Calculated properties

cubic zinc monoselenide (ZnSe)
functional: PET-OMAD-S (machine-learned potential)
mean linear thermal expansion coefficient at 300 K: 6.957 10⁻⁶/K
mean Grüneisen parameter at 300 K: 0.744
heat capacity at constant pressure at 300 K: 47.54 J/(mol K)
entropy at 298.15 K: 72.46 J/(mol K)
experimental value: linear thermal expansion coefficient = 7.2 10⁻⁶/K (CVD), Grüneisen parameter = 0.75 (high-temperature value, thermal expansion), heat capacity = 49 J/(mol K) (polycrystal, CVD), standard entropy = 71.94 J/(mol K) (α, 298.15 K, third law, selected value, low-temperature heat capacity)

α-lithium metagallate (LiGaO2) [R-3m]
functional: r²SCAN, harmonic
ratio of the lowest phonon gap's upper edge to its lower (1 if there is no gap) by r2SCAN: 1
zero-point energy by r2SCAN: 68.9 meV per atom
vibrational entropy at 298 K by r2SCAN: 64.8 J/(mol K)
harmonic heat capacity at 298 K by r2SCAN: 75.6 J/(mol K)

NbBe2B2 [I4/mmm]
functional: r²SCAN, harmonic
ratio of the lowest phonon gap's upper edge to its lower (1 if there is no gap) by r2SCAN: 1.52
zero-point energy by r2SCAN: 90.1 meV per atom
vibrational entropy at 298 K by r2SCAN: 57.0 J/(mol K)

Zr5Hg3Cd [I4mm]
functional: a learned potential, quasi-harmonic to first order, at constant pressure, on a structure that the potential relaxed and DFT didn't
heat capacity at constant pressure at 300 K by a learned potential: 221.4 J/(mol K)

Br4Fr2Pd [P4/mmm]
functional: r²SCAN+rVV10, harmonic, at constant volume
harmonic heat capacity at 298 K by r2SCAN: 170.8 J/(mol K)

Li4ZnP2 [R-3m]
functional: a learned potential, quasi-harmonic to first order, at constant pressure, on a structure that the potential relaxed and DFT didn't
heat capacity at constant pressure at 300 K by a learned potential: 154.0 J/(mol K)

Ni2Sc2Sn [P4/mbm]
functional: r²SCAN, quasi-harmonic to first order, at constant pressure, with the electrons' part, if any
heat capacity at constant pressure at 300 K by r2SCAN: 123.5 J/(mol K)

half-Heusler PtSbSc, element: Sb
functional: PBEsol, harmonic
ratio of the lowest phonon gap's upper edge to its lower (1 if there is no gap) by PBEsol: 1.32
zero-point energy by PBEsol: 29.8 meV per atom
vibrational entropy at 298 K by PBEsol: 103.5 J/(mol K)
mean frequency of Sb's vibrations by PBEsol: 146 cm⁻¹
mean force constant of Sb by PBEsol: 165 N/m
root-mean-square displacement of Sb along one axis at 0 K by PBEsol: 0.0328 Å

Ta2AuBe2 [P4/mbm], element: Au
functional: PBEsol, harmonic, at constant volume
harmonic heat capacity at 298 K by PBEsol: 101.0 J/(mol K)

scandium(III) chromate (Sc2Cr3O12) [P213]
functional: r²SCAN, harmonic, at constant volume
harmonic heat capacity at 298 K by r2SCAN: 304 J/(mol K)

Ag3InK2Te4 [P42/mcm], element: K
functional: a learned potential, harmonic, at constant volume, on a structure that the potential relaxed and DFT didn't
harmonic heat capacity at 298 K by a learned potential: 245 J/(mol K)

trisodium orthovanadate (Na3VO4) [Pmn21]
functional: PBEsol, harmonic
ratio of the lowest phonon gap's upper edge to its lower (1 if there is no gap) by PBEsol: 1.2
zero-point energy by PBEsol: 61.3 meV per atom
vibrational entropy at 298 K by PBEsol: 184.0 J/(mol K)
harmonic heat capacity at 298 K by PBEsol: 157.6 J/(mol K)
experimental value: Na3VO4 (hexagonal): standard entropy = 190.1 J/(mol K) (298 K); Na3VO4 (phase not stated): heat capacity = 164.6 J/(mol K) (295.99 K)

chalcopyrite zinc tin diarsenide (ZnSnAs2), temperature: 300
functional: PET-MAD, anharmonic (SCPH), at 300 K, on a structure that the potential relaxed and DFT didn't
volume at 300 K by SCPH in a learned potential: 25.49 Å³ per atom
vibrational entropy at 300 K by SCPH in a learned potential: 143.2 J/(mol K)
experimental value: volume = 25.04 Å³/atom (diffraction), standard entropy = 163.7 J/(mol K)

gold (Au) [Fm-3m]
functional: DFT-PBEsol
mean linear thermal expansion coefficient at 300 K: 14.54 10⁻⁶/K
mean Grüneisen parameter at 300 K: 3.169
heat capacity at constant pressure at 300 K: 25.72 J/(mol K)
entropy at 298.15 K: 48.00 J/(mol K)
experimental value: linear thermal expansion coefficient = 14.2 10⁻⁶/K (298 K, CRC Handbook value), Grüneisen parameter = 3.03 (293 K, from expansion), heat capacity = 25.5 J/(mol K) (fcc, 273 to 373 K), standard entropy = 47.4 J/(mol K) (fcc, 298 K)

fluorite-type niobium dihydride (NbH2)
functional: DFT (LDA)
lowest optical phonon at the zone centre (negative if imaginary): 1136 cm⁻¹
mean linear thermal expansion coefficient at 300 K: 4.097 10⁻⁶/K
mean Grüneisen parameter at 300 K: 1.184
heat capacity at constant pressure at 300 K: 28.518 J/(mol K)
entropy at 298.15 K: 33.48 J/(mol K)

GeO4Sn [I41/a]
functional: DFT-PBEsol
lowest optical phonon at the zone centre (negative if imaginary): 111.9 cm⁻¹
mean linear thermal expansion coefficient at 300 K: 6.718 10⁻⁶/K
mean Grüneisen parameter at 300 K: 1.246
heat capacity at constant pressure at 300 K: 110.88 J/(mol K)
entropy at 298.15 K: 106.02 J/(mol K)